{"formula": "Ho3CuSnS7", "sg": "P6_3", "xc": "hybrid DFT (HSE06)", "remark": "4f levels left out", "calculated VBM–CBM gap [eV]": 2.5}
{"formula": "Ba3CrHf2O9", "sg": "C2/m", "xc": "hybrid DFT (HSE06)", "calculated VBM–CBM gap [eV]": 2.1}
{"formula": "LiNiGaF6", "sg": "P42nm", "xc": "hybrid DFT (HSE06)", "calculated VBM–CBM gap [eV]": 6.6}
{"formula": "Se3Te2", "sg": "Cc", "case": "(001) biaxial strain, ε = +2.4%", "xc": "HSE06+D3(BJ)", "calculated VBM–CBM gap [eV]": 1.5, "experimental value": "Te0.4Se0.6 (alloy, P3121): band gap = 1.25 eV (film, transmittance and reflectance)"}
{"formula": "IrPt2", "sg": "P-3m1", "case": "(10-10) surface, 12.0 Å film", "xc": "hybrid DFT (HSE06)", "calculated VBM–CBM gap [eV]": 0.0}
{"formula": "Hf4Ni3Pd", "sg": "Pmm2", "xc": "DFT (r2SCAN)", "calculated VBM–CBM gap [eV]": 0.0}
{"formula": "ErAl", "sg": "Pbcm", "xc": "DFT (r2SCAN)", "remark": "4f levels left out", "calculated VBM–CBM gap [eV]": 0.0}
{"formula": "PbTi2SnO6", "sg": "Amm2", "xc": "HSEsol+SOC", "calculated VBM–CBM gap [eV]": 2.4}
{"formula": "CsDyZnS3", "sg": "Cmcm", "xc": "hybrid DFT (HSE06)", "remark": "4f levels left out", "calculated VBM–CBM gap [eV]": 3.6, "experimental value": "band gap = 3.84 eV"}
{"formula": "BaCa3Be2N4", "sg": "Amm2", "xc": "hybrid DFT (HSE06)", "calculated VBM–CBM gap [eV]": 1.4}
{"formula": "Sr4La4Al6WSiO24", "sg": "R3", "xc": "DFT (r2SCAN)", "calculated VBM–CBM gap [eV]": 2.8}
{"formula": "BaCaTiSe4", "sg": "P4/nbm", "xc": "DD-r²SCANH", "calculated VBM–CBM gap [eV]": 3.6}
{"formula": "VMoN2", "sg": "P-6m2", "xc": "DFT (r2SCAN)", "calculated VBM–CBM gap [eV]": 0.0}
{"formula": "Gd2Cu(SeO3)4", "sg": "P21/c", "xc": "hybrid DFT (HSE06)", "calculated VBM–CBM gap [eV]": 3.9}
{"formula": "Hf6Fe5Rh", "sg": "Immm", "xc": "DFT (r2SCAN)", "calculated VBM–CBM gap [eV]": 0.0}
{"formula": "MgLaNi2Zn2", "sg": "P-3m1", "xc": "DFT (r2SCAN)", "calculated VBM–CBM gap [eV]": 0.0}
{"formula": "1T-zirconium diselenide", "xc": "hybrid DFT (HSE06)", "calculated VBM–CBM gap [eV]": 1.0, "experimental value": "band gap = 1.2 eV (1T)"}
{"formula": "Cs3Bi2NpS6", "sg": "C2/m", "xc": "hybrid DFT (HSE06)", "calculated VBM–CBM gap [eV]": 2.0}
{"formula": "C10H10O2S2", "sg": "P2_1", "xc": "r²SCAN+rVV10", "calculated VBM–CBM gap [eV]": 3.5}
{"formula": "Zn2SnGeP4", "sg": "I-4", "xc": "GW (G₀W₀@r²SCAN)", "calculated VBM–CBM gap [eV]": 1.9}
{"formula": "MgCdZn3S5", "sg": "R3m", "case": "-2% uniaxial strain parallel to [1-100]", "xc": "hybrid DFT (HSE06)", "calculated VBM–CBM gap [eV]": 2.8}
{"formula": "Rb2Au3Sb4", "sg": "C2/m", "xc": "DFT (r2SCAN)", "calculated VBM–CBM gap [eV]": 0.0}
{"formula": "C14H24N2NiO15P4", "sg": "C2/c", "case": "at p = 2 GPa", "xc": "hybrid DFT (HSE06)", "calculated VBM–CBM gap [eV]": 4.0}
{"formula": "YCoSn2", "sg": "Cmcm", "xc": "DFT (r2SCAN)", "calculated VBM–CBM gap [eV]": 0.0}
{"formula": "VPd12Sb3", "sg": "P4/mmm", "xc": "DFT (r2SCAN)", "calculated VBM–CBM gap [eV]": 0.0}
{"formula": "SrNiN", "sg": "Cmcm", "xc": "DFT (r2SCAN)", "calculated VBM–CBM gap [eV]": 0.0}
{"formula": "Ge3C5", "sg": "P1", "xc": "HISS+SOC", "remark": "doubtful", "calculated VBM–CBM gap [eV]": 1.0}
{"formula": "Ba2SrTeO6", "sg": "Fm-3m", "xc": "hybrid DFT (HSE06)", "calculated VBM–CBM gap [eV]": 5.3}
{"formula": "BTe", "sg": "P-3m1", "xc": "r²SCAN+D3(BJ)", "calculated VBM–CBM gap [eV]": 1.8}
{"formula": "BaMgNiH4", "sg": "P213", "xc": "hybrid DFT (HSE06)", "calculated VBM–CBM gap [eV]": 2.5}
{"formula": "Cs2Cu(SeO3)2", "sg": "C2/m", "xc": "hybrid DFT (HSE06)", "calculated VBM–CBM gap [eV]": 3.0}
{"formula": "IrVSe4", "sg": "Cm", "xc": "r²SCAN+rVV10", "calculated VBM–CBM gap [eV]": 0.0}